First-principles data

r²SCAN with HSE06 band edges predicts that a Zr substitutional on Y (Zr_Y) in yttrium trifluoride (P6_3/m, #176) has a donor level (+1/0) above Ev of 7.62 eV, a donor ionization energy (+1/0) of 2.81 eV, an acceptor ionization energy (0/-1) of 9.17 eV, an acceptor level (0/-1) below Ec of 1.26 eV, a double acceptor level (-1/-2) above Ev of 9.54 eV and a double acceptor level (-1/-2) below Ec of 0.89 eV.

r²SCAN gives DyLi3S6Tb2 (C2/m, #12) a heat of formation of -2.1 eV per atom.

r²SCAN predicts that Ga2MgSc2 (P4/mbm, #127) has a resistivity × MFP, worst axis of 21.9 ×10⁻¹⁶ Ω m².

r²SCAN+rVV10 predicts that Sb2Se3TeY6 (C2/m, #12) has a N(EF) of 0.35 per eV per atom.

r²SCAN predicts that CsK2O4Os (I-4m2, #119) has a modulus of the oxygen nuclear quadrupole coupling e²Qq/h of 6.19 MHz and a highest-frequency O NQR line of 1.84 MHz.

HSE06 with spin-orbit coupling gives GaMg2N4Sb (Pc, #7) (donors: 5, acceptors: 5, bias: 0.3) a calculated offset of the lowest direct gap above the band gap of 0.00 eV and an electron density-of-states effective mass on the n side of 0.25 m_0.

rVV10 predicts that Bi2GeTe4 (R-3m, #166) (-0.75% uniaxial strain along [1-100]) (remark: without LO-TO splitting) has a highest Γ-point phonon frequency of 141 cm-1. In the lab, unstrained Bi2GeTe4 (R-3m) shows a highest zone-centre phonon of 152 cm⁻¹ (single crystal, 300 K, Raman scattering).

r²SCAN+rVV10 shifted to the HSE06 gap gives TaP4S5Cl5 (P-1) a long-wavelength index of refraction of 2.24, a high-frequency dielectric constant ε∞ of 5.02, a refractive index at a wavelength of 589 nm of 2.36, a long-wavelength refractive-index anisotropy of 0.176, a Δn at 589 nm of 0.213 and a νd of 12.